First-principles data

orthorhombic C8H12S2 (space group Cmce); r2SCAN+rVV10; energy above the convex hull 143 meV atom⁻¹; atomisation energy per atom 4.39 eV atom⁻¹; density 1.44 g/cm3
triclinic MgNiCo5O12 (space group P1); r2SCAN+U+rVV10; Weiss temperature -80 K
orthorhombic FrLiAmO3 (space group Cmcm); DFT-r2SCAN; enthalpy of formation -2.4 eV atom⁻¹
tetragonal V2Co9Ni (space group P4/mmm); DFT-r2SCAN; magnitude of the Ni quadrupole coupling constant 0.259 MHz; frequency of the uppermost Ni NQR line 0.129 MHz
wurtzite-stannite MgCu2SiS4; PET-OMat-S (machine-learned potential); cell volume per atom 19 A^3/atom [lab value: volume = 18.83 Å³/atom (293 K, diffraction)]
cubic GaCr2Se4 (space group Fd-3m); DFT-r2SCAN; band center ε_4p − E_F of occupied Se states -4.05 eV
a-(Al2O3)0.46(MgO)0.307(ZrO2)0.234; r2SCAN+rVV10 (remark: a learned potential made the glass); density 3.69 g/cm3
monoclinic Sr6Ag2NS (space group P21/c); r2SCAN+rVV10; energy above the convex hull 88 meV atom⁻¹; atomisation energy per atom 3.32 eV atom⁻¹; density 4.20 g/cm3